What is the ionization energy of Cm? It is 578 kJ/mol.

Tables give the ionization energy of holmium as 581 kJ/mol.

Tables give the ionization energy of chlorine as 1251 kJ/mol.

Tables give the ionization energy of antimony as 831 kJ/mol.

Rhenium's ionization energy is 756 kJ/mol.

The ionization energy of tin is 709 kJ/mol.